Calculated properties

Q: What does r2SCAN+rVV10 give for aluminum orthovanadate in Cmm2 (spin polarisation off)?
A: The atomic volume is 9.3 A^3/atom.

Task: estimate the r2SCAN+D4 result for Si2H2S3 in P-421c.
Answer: atomic volume 18.6 A^3/atom

Task: estimate the r2SCAN result for ZrMoN2 in P-6m2.
Answer: atomic volume 10.9 A^3/atom

Task: estimate the r2SCAN result for Ca8Pd7 in Pm-3m.
Answer: atomic volume 23.0 A^3/atom

Q: What does PBE give for GaBPSb in P3m1 (ε_[0001] = -4.5%, uniaxial)?
A: The atomic volume is 19.1 A^3/atom.

Task: estimate the r2SCAN result for Cs3In4Ga5 in I-4m2.
Answer: atomic volume 30.0 A^3/atom

Task: estimate the MACE-MPA-0+D3(BJ) (machine-learned potential) result for ZrSiC2 in R3m (at 7.5 GPa).
Answer: atomic volume 12.5 A^3/atom

Task: estimate the PBE result for LiScPd2 in Fm-3m.
Answer: atomic volume 16.1 A^3/atom

Task: estimate the PBEsol+D3 result for zincblende cadmium(II) sulfide (biaxial ε_∥ = -1.2%, (001) plane).
Answer: atomic volume 24.1 A^3/atom
Experiment gives unstrained CdS (F-43m) a volume of 24.81 Å³/atom (diffraction).

Task: estimate the r2SCAN+rVV10 result for Ba2BiTaO6 in R-3.
Answer: atomic volume 15.6 A^3/atom

Q: What does PBE give for LaNi2Ge2 in I4/mmm?
A: The atomic volume is 17.6 A^3/atom.

Task: estimate the LDA result for Cu2MoRu in P4/mmm.
Answer: atomic volume 12.6 A^3/atom